Simulation summary

1. hexagonal ScCoZn [P-62m]: r2SCAN E_hull 142 meV per atom, crystal binding energy relative to isolated atoms 3.61 eV atom⁻¹, electronic DOS g(E_F) 0.78 per eV per atom, γ_band 5.52 mJ/(mol K²), mass density 6.10 g/cm^3
2. tetragonal MnPt₇Ge₂ [I4/mmm]: r2SCAN E_hull 3 meV per atom, crystal binding energy relative to isolated atoms 5.53 eV atom⁻¹, electronic DOS g(E_F) 0.41 per eV per atom, γ_band 9.7 mJ/(mol K²), mass density 16.29 g/cm^3, formation energy with SOC -0.420 eV atom⁻¹
3. trigonal Rb₃Cu₂HgCl₉ [P-3m1]: r²SCAN+U+rVV10 E_hull 39 meV per atom, electronic DOS g(E_F) 0.14 per eV per atom, γ_band 4.8 mJ/(mol K²), mass density 4.10 g/cm^3, formation energy with SOC -1.352 eV atom⁻¹
4. Sr2CoPdO6 [P-1]: r²SCAN+U E_hull 71 meV per atom, electronic DOS g(E_F) 0.76 per eV per atom, γ_band 17.9 mJ/(mol K²), mass density 6.05 g/cm^3
5. monoclinic Zr₄Pd₂In₅ [P2/m]: r2SCAN E_hull 52 meV per atom, crystal binding energy relative to isolated atoms 4.42 eV atom⁻¹, electronic DOS g(E_F) 0.47 per eV per atom, γ_band 12.2 mJ/(mol K²), mass density 8.24 g/cm^3
6. hexagonal MoCrIr₆ [P-6m2]: r2SCAN E_hull 23 meV per atom, crystal binding energy relative to isolated atoms 6.76 eV atom⁻¹, electronic DOS g(E_F) 0.62 per eV per atom, γ_band 11.76 mJ/(mol K²), mass density 19.17 g/cm^3, formation energy with SOC -0.278 eV atom⁻¹
7. Sc2Sb [I4/mmm]: r2SCAN E_hull 33 meV per atom, crystal binding energy relative to isolated atoms 4.40 eV atom⁻¹, electronic DOS g(E_F) 0.87 per eV per atom, γ_band 6.15 mJ/(mol K²), mass density 5.00 g/cm^3, formation energy with SOC -0.865 eV atom⁻¹
8. hexagonal HfZrPd₄Ga₂ [P-6m2]: r2SCAN E_hull 29 meV per atom, crystal binding energy relative to isolated atoms 5.04 eV atom⁻¹, electronic DOS g(E_F) 0.58 per eV per atom, γ_band 11.04 mJ/(mol K²), mass density 10.23 g/cm^3, formation energy with SOC -0.773 eV atom⁻¹
9. tetragonal YSc₂Al₃ [P4/mmm]: r2SCAN E_hull 27 meV per atom, crystal binding energy relative to isolated atoms 4.28 eV atom⁻¹, electronic DOS g(E_F) 0.38 per eV per atom, γ_band 5.34 mJ/(mol K²), mass density 3.50 g/cm^3
10. monoclinic Rb₂Pd₂NpSe₄ [C2/m]: r²SCAN+rVV10 E_hull 70 meV per atom, crystal binding energy relative to isolated atoms 4.05 eV atom⁻¹, electronic DOS g(E_F) 0.41 per eV per atom, γ_band 8.73 mJ/(mol K²), mass density 6.47 g/cm^3, formation energy with SOC -1.125 eV atom⁻¹
11. tetragonal La₂Pd₃AgAl₄ [P-4m2]: r2SCAN E_hull 40 meV per atom, crystal binding energy relative to isolated atoms 4.50 eV atom⁻¹, electronic DOS g(E_F) 0.70 per eV per atom, γ_band 16.6 mJ/(mol K²), mass density 6.71 g/cm^3
12. triclinic Cu₆CoF₁₂ [P-1]: r²SCAN+U E_hull 82 meV per atom, electronic DOS g(E_F) 0.36 per eV per atom, γ_band 16.3 mJ/(mol K²), mass density 5.02 g/cm^3
13. hexagonal MgZr₆Bi₂ [P-62m]: r2SCAN E_hull 72 meV per atom, crystal binding energy relative to isolated atoms 4.71 eV atom⁻¹, electronic DOS g(E_F) 0.60 per eV per atom, γ_band 12.69 mJ/(mol K²), mass density 7.76 g/cm^3, formation energy with SOC -0.199 eV atom⁻¹
14. tetragonal Pd₁₂CuSn₃ [P4/mmm]: r2SCAN E_hull 29 meV per atom, crystal binding energy relative to isolated atoms 4.30 eV atom⁻¹, electronic DOS g(E_F) 0.75 per eV per atom, γ_band 28.2 mJ/(mol K²), mass density 11.31 g/cm^3, formation energy with SOC -0.365 eV atom⁻¹
15. tetragonal La₂SbTe₃ [P4/nmm]: r²SCAN+rVV10 E_hull 7 meV per atom, crystal binding energy relative to isolated atoms 4.69 eV atom⁻¹, electronic DOS g(E_F) 0.16 per eV per atom, γ_band 2.28 mJ/(mol K²), mass density 6.88 g/cm^3, formation energy with SOC -1.564 eV atom⁻¹
16. trigonal KNaIrBr₆ [P312]: r²SCAN+rVV10 E_hull 90 meV per atom, crystal binding energy relative to isolated atoms 3.00 eV atom⁻¹, electronic DOS g(E_F) 0.51 per eV per atom, γ_band 10.80 mJ/(mol K²), mass density 4.26 g/cm^3, formation energy with SOC -0.956 eV atom⁻¹
17. Zr2Ag2In [Cmmm]: r2SCAN E_hull 38 meV per atom, crystal binding energy relative to isolated atoms 4.09 eV atom⁻¹, electronic DOS g(E_F) 0.76 per eV per atom, γ_band 9.00 mJ/(mol K²), mass density 8.51 g/cm^3
18. tetragonal Ni₈In₂Bi [P4/mmm]: r2SCAN E_hull 123 meV per atom, crystal binding energy relative to isolated atoms 3.99 eV atom⁻¹, electronic DOS g(E_F) 0.63 per eV per atom, γ_band 16.4 mJ/(mol K²), mass density 9.95 g/cm^3, formation energy with SOC 0.052 eV atom⁻¹
19. tetragonal Mg₂Ir₅BeB₂ [P4/mbm]: r2SCAN E_hull 0.0 meV per atom, crystal binding energy relative to isolated atoms 6.08 eV atom⁻¹, electronic DOS g(E_F) 0.35 per eV per atom, γ_band 8.3 mJ/(mol K²), mass density 14.15 g/cm^3, formation energy with SOC -0.538 eV atom⁻¹
20. tetragonal UMnAsN [P4/nmm]: r2SCAN E_hull 0.0 meV per atom, crystal binding energy relative to isolated atoms 5.27 eV atom⁻¹, electronic DOS g(E_F) 0.46 per eV per atom, γ_band 4.32 mJ/(mol K²), mass density 9.24 g/cm^3, formation energy with SOC -1.203 eV atom⁻¹
21. cubic HgTe [F-43m]: r²SCAN+rVV10 E_hull 0.0 meV per atom, crystal binding energy relative to isolated atoms 1.78 eV atom⁻¹, electronic DOS g(E_F) 0.005 per eV per atom, γ_band 0.022 mJ/(mol K²), mass density 7.84 g/cm^3, formation energy with SOC -0.179 eV atom⁻¹ [expt.: cohesive energy 1.6 eV per atom (298 K), density 8.17 g/cm³, formation enthalpy -32.2 kJ/mol (cubic, 298 K)]
22. cubic La₁₂InSi₆ [Im-3]: r2SCAN E_hull 45 meV per atom, crystal binding energy relative to isolated atoms 4.69 eV atom⁻¹, electronic DOS g(E_F) 0.46 per eV per atom, γ_band 20.3 mJ/(mol K²), mass density 5.48 g/cm^3
23. tetragonal BaNiSn₂Ge [I4mm]: r2SCAN E_hull 48 meV per atom, crystal binding energy relative to isolated atoms 3.89 eV atom⁻¹, electronic DOS g(E_F) 0.34 per eV per atom, γ_band 4.05 mJ/(mol K²), mass density 7.09 g/cm^3, formation energy with SOC -0.474 eV atom⁻¹
24. orthorhombic FeB₄ [Immm]: r2SCAN E_hull 40 meV per atom, crystal binding energy relative to isolated atoms 5.95 eV atom⁻¹, electronic DOS g(E_F) 0.15 per eV per atom, γ_band 1.80 mJ/(mol K²), mass density 4.56 g/cm^3 [expt.: FeB4 (Pnnm): Sommerfeld coefficient 10.2 mJ/(mol K²) (from the specific heat)]